DFT results

sphalerite-type cadmium telluride, (111) in-plane biaxial strain of +2.25%, no out-of-plane cell relaxation; r2SCAN+D3(BJ); calculated band gap 1.00 eV [experimental value: unstrained CdTe (zincblende, F-43m): band gap = 1.56 eV (300 K)]
monoclinic As8 P6 Sr3 (P2₁/c); r2SCAN+rVV10; ε_s 15.7
orthorhombic disodium hexafluorozirconate (Fddd); DFT-r2SCAN; total magnetic moment per atom 0.00 Bohr magnetons per atom
trigonal potassium nickel cobalt fluoride K₂Ni₂CoF₉ (P3m1), element: Co; r2SCAN+U+V; mean Hubbard parameter U from r2SCAN linear-response calculations 4.77 eV; mean linear-response V (metal–ligand, r2SCAN) 0.72 eV
yavapaiite-type BaGe(PO₄)₂, window: 120 400; DFT (LDA); position of the strongest Raman peak between 120 and 400 cm⁻¹ 388 1/cm; scattering efficiency S of the strongest band at Raman shifts from 120 to 400 cm⁻¹ 87.6 10⁻⁹ per cm and steradian; total Raman efficiency S_tot in the 120–400 cm⁻¹ window without LO lines 117.0 10⁻⁹ per cm and steradian; fraction of the full spectrum's integrated Raman intensity due to the strongest line from 120 to 400 cm⁻¹ 38 %; maximum phonon frequency ω_max at the Gamma point (no NAC) 1189 1/cm
SrZn2Al2 (I4/mmm); r2SCAN+rVV10; planar-surface α_s 38 %; LSPR quality factor −ε′/ε″ (λ = 300 nm) 0.86
Ca2CoFeO6 (R-3); r2SCAN+U; calculated direct band gap 0.60 eV
tetragonal strontium zinc germanide SrZn₂Ge₂ (I4/mmm), -2% (001) biaxial strain; SevenNet-0 (machine-learned potential); elastic strain energy 2.803 meV per atom; avg. in-plane stress (+ = tension) -1.074 GPa
rock salt barium sulphide; DFT-PBE; volume per atom 33.4 A^3/atom [experimental value: volume = 32.58 Å³/atom (diffraction)]
cubic potassium hexachloromanganate(IV) (Fm3̄m); r2SCAN+U+rVV10; bulk elastic modulus 22 GPa
Li2Sn3 (P4/mmm); DFT-r2SCAN; density ρ 5.58 g/cc; decomposition energy ΔE_d (compound minus competing phases) 20 meV per atom; crystal binding energy relative to isolated atoms 2.83 eV/atom; Fermi-level density of states 0.35 per eV per atom
Ti3O4F2 (P4/mmm); r2SCAN+rVV10; total magnetic moment per atom 0.00 Bohr magnetons per atom
CsP2O4N (Pmn21); DFT-HSE06; calculated band gap 6.37 eV
AcCl3 (P63/m); r2SCANh; calculated band gap 6.35 eV
orthorhombic tantalum lead arsenide Ta₄PbAs₃ (Pmm2); DFT-r2SCAN; density ρ 12.82 g/cc; decomposition energy ΔE_d (compound minus competing phases) 277 meV per atom; crystal binding energy relative to isolated atoms 5.64 eV/atom; Fermi-level density of states 0.58 per eV per atom
trigonal B1 Ga1 P1 Sb1 (P3m1), under uniaxial strain of -4.5% in the [0001] direction; DFT-PBE; elastic strain energy 29.26 meV per atom; uniaxial stress σ (positive in tension) -10.77 GPa
hexagonal AlTi intermetallic (P6₃/mmc); DFT-PBE; calculated band gap 0.00 eV [experimental value: AlTi (phase not stated): band gap = 0 eV (metallic, no gap)]
orthorhombic stannous oxide (Pbcm); HSE06@PBE; calculated E_g (direct) 2.585 eV [experimental value: SnO (P4/nmm): smallest direct gap = 2.5 eV]
hexagonal manganese chromium selenide Mn₂CrSe₃ (P6₃/mcm); DFT-r2SCAN; volume per atom 19.5 A^3/atom
rock salt scandium mononitride, -2.4% (001) biaxial strain; CHGNet 0.3.0 (machine-learned potential); elastic strain energy 10.62 meV per atom; avg. in-plane stress (+ = tension) -6.554 GPa
tetragonal calcium tin arsenide CaSnAs (P4/nmm); DFT-r2SCAN; electrical resistivity due to phonon scattering at 300 K in the direction of highest conductivity, calculated with r²SCAN 23.57 μΩ cm; r2SCAN electrical resistivity anisotropy ratio (max/min) 5.72; phonon contribution to the resistivity at 77 K (Ziman formula, r2SCAN meta-GGA) 6.62 μΩ cm; phonon-limited temperature coefficient of resistivity α (r2SCAN, 300 K) 0.35 % per K; r2SCAN Drude scattering time τ at 300 K 8.0 fs; r2SCAN plasma frequency 4.34 eV
sinoite (disilicon dinitride oxide), at 4 GPa; PBE+D3(BJ); calculated band gap 5.46 eV
tetragonal hafnium gold hydride Hf₂AuH₂ (I4/mmm); DFT-r2SCAN; density ρ 14.24 g/cc; decomposition energy ΔE_d (compound minus competing phases) 53 meV per atom; crystal binding energy relative to isolated atoms 4.66 eV/atom; Fermi-level density of states 0.55 per eV per atom
trigonal S2 Sr3 Te1 (P3̄m1); DFT-r2SCAN; electronic dielectric permittivity ε_el (r2SCAN meta-GGA) 4.73